Formula  Space group  System  Method  Remark  Result  experiment
CaLuPd2  Fm-3m, no. 225  -  r2SCAN meta-GGA  -  theoretical density 8.68 g/cc; cohesive energy of the solid 4.44 eV atom⁻¹; electronic density of states at the Fermi level N(EF) 0.47 per eV per atom  -
BaCu5S4  I-4m2  -  r2SCAN meta-GGA  -  ΔHf -0.7 eV atom⁻¹  -
LiVO2  Cmc21  -  r2SCAN+U  -  computed energy gap 1.0 eV  -
Al2Sn  Fm-3m, no. 225  -  r2SCAN meta-GGA  -  mean magnitude of the group velocity on the Fermi surface 8.132 10⁵ m/s  -
Mn2Mo3O8  R3m, no. 160  -  a learned potential, on a structure that the potential relaxed and DFT didn't  -  mean atomic volume of the structure optimised with a machine-learned potential and not with DFT 11.73 A^3/atom; MLIP formation energy (MLIP-relaxed structure, no DFT relaxation) -2.007 eV atom⁻¹; ML-potential decomposition energy (negative if stable, structure relaxed by the potential and not by DFT) 94 meV/atom  Mn2Mo3O8 (P63mc): volume 11.48 Å³/atom (293 K, diffraction)
AuTh2  I4/mcm, no. 140  (211)-oriented surface  DFT (PBE)  -  workfunction 3.5 eV  -
copper(II) sulphide (CuS)  Fm-3m, no. 225  -  DFT (PBE)  -  net magnetic moment μ 0.0 μ_B/atom  -
CoO(OH)  Pmn21  -  PBE0  -  computed energy gap 4.1 eV  -
ZrNbN2  P-6m2  -  r2SCAN meta-GGA  -  phonon-limited basal-plane resistivity at 300 K 46.95 micro-ohm cm; c-axis ρe-ph at 300 K 21.82 micro-ohm cm; EPC constant λ 0.568; 300 K electron mean free path 4.523 nm  -
rock-salt scandium(II) oxide  -  -  DFT (PBE)  -  cell volume per atom 11 A^3/atom  -
cadmium(II) telluride (CdTe)  -  at 2 GPa  DFT (PBE)  -  directional harmonic mean hole mass ⟨1/mh*⟩⁻¹ 0.151 mₑ  CdTe (zincblende, F-43m) at ambient pressure: hole mass 0.66 m_e
Heusler Ga2IrLi  -  -  DFT (PBEsol)  -  lattice constant a 6.016 Å; theoretical density 10.33 g/cc; mean nearest-neighbor separation 2.605 Å; minimum distance from Ga to its nearest neighbors 2.605 Å; maximum distance from Ga to its first-shell neighbors 2.605 Å  a = 6.004 Å (diffraction)
lithium scandium bromide (Li3ScBr6)  C2, no. 5  -  HSE06 hybrid DFT  -  computed energy gap 4.4 eV  -
LaNa2SbSe4  P2/m, no. 10  -  r2SCAN+rVV10  -  theoretical density 4.84 g/cc; energy above the convex hull of competing phases 21 meV/atom; cohesive energy of the solid 3.87 eV atom⁻¹  -
In3PS2  P3m1, no. 156  -  r2SCAN+rVV10  -  cell volume per atom 26 A^3/atom  -
Pt5Sn2  P4/mmm, no. 123  -  DFT (PBE)  -  ΔHf -0.4 eV atom⁻¹  -
AcNi2Sn2  I4/mmm, no. 139  -  r2SCAN meta-GGA  -  cell volume per atom 22 A^3/atom  -
Sb2O3  Cmc21  -  HSE06+D3  -  ΔHf -1.3 eV atom⁻¹  Sb2O3 (phase not stated): formation enthalpy -1.48 eV/atom (298 K)
PI3  P31m  -  rev-vdW-DF2  -  theoretical density 3.90 g/cc  PI3 (hexagonal, P63): density 4.18 g/cm³ (X-ray density)
GaV2Cl7  R-3  -  r2SCAN+rVV10  -  theoretical density 2.95 g/cc; energy above the convex hull of competing phases 34 meV/atom; cohesive energy of the solid 3.79 eV atom⁻¹  -
ScInN2  P3m1  -  DFT (PBEsol)  doubtful  average high-frequency dielectric constant 7.321; Tr(κL)/3 at 300 K 37.53 W/mK; 300 K lattice thermal conductivity (LTC) transverse to the c axis 45.41 W/mK; c-axis phonon thermal conductivity κph at T = 300 K 21.76 W/mK; isotopically pure lattice thermal conductivity κ_pure at 300 K, averaged over x, y and z 37.62 W/mK; polarization-averaged long-wavelength refractive index 2.706  -
BaCu2S2  C2/m, no. 12  -  r2SCAN meta-GGA  -  net magnetic moment μ 0.0 μ_B/atom  -
Zn2STe  P-4m2  -  DFT (PBEsol)  -  computed minimum vertical band gap 0.873 eV  -
BiCa3  Pm-3m, no. 221  -  DFT (PBE)  -  theoretical density 4.10 g/cc; energy above the convex hull of competing phases 107 meV/atom; cohesive energy of the solid 2.54 eV atom⁻¹; electronic density of states at the Fermi level N(EF) 0.80 per eV per atom  -
ordered K0.75Li0.25F  Pm-3m, no. 221  -  DFT-LDA  -  cell volume per atom 16 A^3/atom  -
BiCl6LiPb  P-6, no. 174  -  r2SCAN+rVV10  -  cell volume per atom 22 A^3/atom  -
AsBa  P4_12_12, no. 92  -  DFT (PBE)  -  cell volume per atom 38 A^3/atom  -
BInN2  P-4m2, no. 115  -  DFT (PBEsol)  -  lowest optical-branch frequency at the BZ center (negative for an imaginary mode) 246.1 cm-1  -
CdI2-type stannic selenide  -  -  r2SCAN+rVV10  -  electron band mass 0.35 mₑ  electron mass 0.4 m_e (trigonal)
Hf3Co2Si3  Cmcm  -  r2SCAN+rVV10  -  cell volume per atom 15 A^3/atom  -
Ba2SrSnN  R-3m  -  r2SCAN+rVV10  -  cell volume per atom 32 A^3/atom  -
IrS6Sn2Tl  P6_3/mcm, no. 193  -  r2SCAN meta-GGA  -  net magnetic moment μ 0.0 μ_B/atom  -